First-principles data

GdMn2Si2 (I4/mmm) (+0.8% biaxial strain in the (001) plane) was studied in PBEsol, where its lattice constant a equals 3.889 Å, its lattice constant c equals 10.19 Å, its density equals 6.967 g/cm³, its mean distance to the nearest neighbour equals 2.477 Å, its shortest distance from Si to its first shell of neighbours equals 2.342 Å and its longest distance from Si to its first shell of neighbours equals 2.485 Å. Experimentally, unstrained GdMn2Si2 (I4/mmm) has a = 3.948, c = 10.468 Å (powder X-ray diffraction).
Zr2S (P-3m1) was studied in r2SCAN, where its lattice constant a equals 3.528 Å, its lattice constant c equals 5.657 Å, its density equals 5.841 g/cm³, its mean distance to the nearest neighbour equals 2.586 Å and its shortest distance between two atoms equals 2.586 Å.
titanium trichloride (R-3) (at 3 GPa) was studied in r²SCAN+D3(BJ), where its lattice constant a equals 5.836 Å, its lattice constant c equals 16.68 Å, its density equals 3.123 g/cm³, its mean distance to the nearest neighbour equals 2.388 Å and its mean distance from the Ti site to its 6 nearest neighbours equals 2.389 Å. In experiments on TiCl3 (α, R-3) at ambient pressure, a = 6.12, c = 17.5 Å (298 K) and the density is 2.66 g/cm³ (293 K, pycnometry).
Within r2SCAN, LaCoSn6 (P4/mmm) (at 0.5 GPa) is found to have a lattice constant a of 4.449 Å, a lattice constant c of 10.54 Å, a density of 7.240 g/cm³, a mean distance to the nearest neighbour of 2.869 Å, a shortest distance from Sn to its first shell of neighbours of 2.702 Å and a longest distance from Sn to its first shell of neighbours of 3.481 Å.
low-temperature monoclinic barium bismuthate (P21/c) (+2% biaxial strain in the (001) plane) was studied in r2SCAN, where its lattice constant a equals 6.326 Å, its lattice constant b equals 6.285 Å, its lattice constant c equals 10.65 Å, its density equals 7.673 g/cm³, its mean distance to the nearest neighbour equals 2.275 Å and its shortest distance from Bi to its first shell of neighbours equals 2.119 Å. Experiment gives unstrained BaBiO3 (orthorhombic) a density of 7.88 g/cm³.
Within r²SCAN+D3(BJ), C3H6N2S (P21/c) is found to have a lattice constant a of 5.870 Å, a lattice constant b of 14.66 Å, a lattice constant c of 10.91 Å, a density of 1.536 g/cm³, a mean distance to the nearest neighbour of 1.163 Å and a β of the conventional cell of 109.8 °. Experimentally, C3H6N2S (P21/c) has a = 5.898 Å (single crystal, 120 K, single-crystal X-ray diffraction, on the paper's own axes).
AsI3 (R-3) was studied in r2SCAN, where its lattice constant a equals 7.349 Å and its lattice constant c equals 21.618 Å. In the lab, it shows a = 7.19, c = 21.36 Å (trigonal, D0_5 type).
Within r²SCAN+D3(BJ), O_Cl (site 2 of 2) in Cu2SnCl6 (R3) (1 in 24) is found to have a lattice constant a of 6.319 Å, a lattice constant c of 17.68 Å, a mean distance from the doped site to its nearest neighbour of 1.770 Å and a change in volume per atom of -1.218 %.